Computed values

Crystal & Symmetry & Case & Theory & Remark & Result & experimental value \\
\hline
LiV2F7 & C2/c & - & HSE06 hybrid DFT & - & theoretical Eg 3.3 eV & - \\
trigonal strontium nitride & P3̄m1, trigonal & - & r2SCAN+D3(BJ) & - & D(E) averaged from about 0.2 eV below to about 0.2 eV above EF 0.840 states/eV per atom & - \\
high-temperature tetragonal niobium oxide phosphate & - & - & DFT (PBEsol) & doubtful & isotropic average of the lattice thermal conductivity tensor at room temperature 10.67 W/m·K; lattice thermal conductivity perpendicular to the c axis at room temperature 12.69 W/m·K; lattice thermal conductivity in the c direction at room temperature 6.629 W/m·K; lattice thermal conductivity (κxx + κyy + κzz)/3 at room temperature with one isotope per element 10.69 W/m·K & - \\
zinc-blende InSb & F-43m & +2% uniaxial strain along [110] & HSE06 hybrid DFT & doubtful: the step to a band edge, which was taken from another method's bands, may not hold here & theoretical Eg 0.2 eV & unstrained InSb (F-43m): band gap = 0.16 eV \\
hexagonal La₁₆Al₁₃ & P6̄2m, hexagonal & - & r2SCAN meta-GGA & - & volume magnetization μ0M 0.006 T; spin polarisation at the Fermi level 4 % & - \\
W3Ta8Mo & Immm & at 16 GPa & PET-OMAD-S (machine-learned potential) & - & lowest q = 0 optical phonon frequency ν_opt (minus sign if imaginary) 93.42 cm^-1 & - \\
AlN & F-43m & N on Al's site, in the growth that favours it most & r2SCAN with HSE06 band edges & - & formation energy ΔEf with the Fermi level at the center of the bandgap 9.09 eV & - \\
orthorhombic Cu₅Zn₆ & Immm, orthorhombic & - & r2SCAN meta-GGA & - & partial DOS of Cu 3d states at EF per eV and Cu atom 0.082; partial DOS of Zn 3d states at EF per eV and Zn atom 0.007 & - \\
tetragonal Nb₅GaGe₂ & I4/mcm, tetragonal & - & r2SCAN meta-GGA & - & imaginary part of the interband dielectric function at 3 eV 18; imaginary part of the interband dielectric function at 5 eV 11 & - \\
triclinic MnC₆O₆N₂H₆S₂F₆ & P1̄, triclinic & - & r2SCAN + SOC & - & MCA constant 0.014 MJ/m³; magnetic anisotropy ΔE 0.030 meV per magnetic atom; total spin magnetisation (μ₀M_spin) 0.17 T & - \\
monoclinic Na₂Sc₂TeS₆ & C2/m, monoclinic & - & r2SCAN meta-GGA & - & Sc 3d PDOS per atom integrated over occupied states 1.6; Te 5s PDOS per atom integrated over occupied states 1.9; Te 5s-band center vs. VBM (occupied states) -10.96 eV; Te 5p PDOS per atom integrated over occupied states 2.9; S 3p PDOS per atom integrated over occupied states 4.8; S 3p-band center vs. VBM (occupied states) -2.20 eV & - \\
MnNiAl2 & P4/mmm & - & r2SCAN meta-GGA & - & D(E) averaged from about 0.4 eV below to about 0.4 eV above EF 0.445 states/eV per atom; spin polarization near EF -0.20 %; highest spin moment of any atom 3.064 μB & - \\
C2/m HgCdO2(11-1) on R-3c AlF3(01-12) & - & - & r2SCAN+rVV10 & - & ideal work of separation (W_sep) 0.79 J/m2; shortest nearest-neighbour distance across the interface 1.84 Å; interface dipole -2.60 eV & - \\
tetragonal strontium thioaluminate & I422, tetragonal & under biaxial strain of +0.8% in the (110) plane & PBEsol+D3(BJ) & - & strain energy per atom 0.963 meV atom⁻¹; average of the two in-plane principal stresses (tension taken as positive) 0.854 GPa & - \\
orthorhombic LaPt₂Au₁₀ & Fmmm, orthorhombic & - & r2SCAN meta-GGA & - & imaginary part of the interband dielectric function at 0.5 eV 49; imaginary part of the interband dielectric function at 0.75 eV 47; imaginary part of the interband dielectric function at 1 eV 36; imaginary part of the interband dielectric function at 1.25 eV 29; imaginary part of the interband dielectric function at 1.5 eV 22; imaginary part of the interband dielectric function at 2 eV 19 & - \\
tetragonal Au₃Ag₂ (110) surface & I4/mmm, tetragonal & 8.1 Å thick film & r2SCAN meta-GGA & doubtful & D(E) averaged from about 0.2 eV below to about 0.2 eV above EF 0.253 states/eV per atom & - \\
NaNd2RuO6 & P21/c & - & r2SCAN meta-GGA & - & electron effective mass along the b axis 2.0 m_e; effective mass mn* for electrons 16° away from the a axis 8.7 m_e; me* at 16° from the ab-plane normal 16 m_e & - \\
cubic HfNiCu₄ & F4̄3m, cubic & - & r2SCAN meta-GGA & - & average Bader charge of Hf 1.67 e; average Bader charge of Ni -0.34 e; average Bader charge of Cu -0.33 e & - \\
monoclinic CuTi₂O₂(PO₄)₂ & P2₁/c, monoclinic & - & r2SCAN shifted to the HSE06 gap & - & refractive index nb at 589 nm 1.82; principal refractive index at 589 nm (12° from a) 1.82; refractive index n for 589 nm light polarised at 17° to the c axis 1.98 & - \\
molybdic oxide-II & P2₁/m, monoclinic & orbitals: Mo O & r2SCAN+rVV10 & - & Mo-d weight at the CBM (freestanding layer) 70 %; O s-orbital character of the CBM in the freestanding monolayer 0.00 %; O p contribution to the monolayer conduction band minimum 29 % & - \\
orthorhombic Ca₂MgSe₃ & Immm, orthorhombic & - & HSE06 hybrid DFT & - & high-frequency dielectric constant 5.31; optical index n 2.30; birefringence magnitude 0.004; R (below Eg) 0.156; electronic contribution to the polarizability 20.5 Å³ per formula unit & - \\
orthorhombic Sr₂RhAu & Amm2, orthorhombic & - & r2SCAN meta-GGA & - & DOS at the Fermi level (SOC included) 0.25 per eV per atom & - \\
orthorhombic magnesium silicon phosphide & Pna2₁, orthorhombic & - & r2SCAN meta-GGA & - & bulk-to-shear modulus ratio 2.11; speed of longitudinal sound waves 7.52 km/s; shear wave velocity 4.05 km/s; Debye-averaged speed of sound 4.53 km/s; θ_Debye 489 K; minimal lattice thermal conductivity (k_min) 1.1 W/m·K & - \\
hexagonal lithium arsenide & P6₃/mmc, hexagonal & - & r2SCAN meta-GGA & - & maximum phonon frequency 499 cm^-1; average phonon wavenumber 270 cm^-1; Debye temperature from the mean phonon frequency 518 K; maximum phonon gap 0 cm^-1; zero-point vibrational energy 50.3 meV atom⁻¹; specific heat cv at 298 K 0.888 J g⁻¹ K⁻¹ & - \\